Calculated properties

r²SCAN+rVV10 run on scandium rhodium oxide Sc3RhO6 [R-3] finished: volume = 11.5 Å³ per atom
r2SCAN run on lutetium indium gallium oxide LuInGa2O6 [P-1] finished: volume = 12.7 Å³ per atom
PET-MAD-S 1.6 (machine-learned potential) run on η-AuSn4 [Ccce] finished: volume = 25.6 Å³ per atom [measured: AuSn4 (Aea2): volume = 24.84 Å³/atom (diffraction)]
r²SCAN+rVV10 run on barium palladium germanide BaPd2Ge2 [I4/mmm] finished: volume = 21.7 Å³ per atom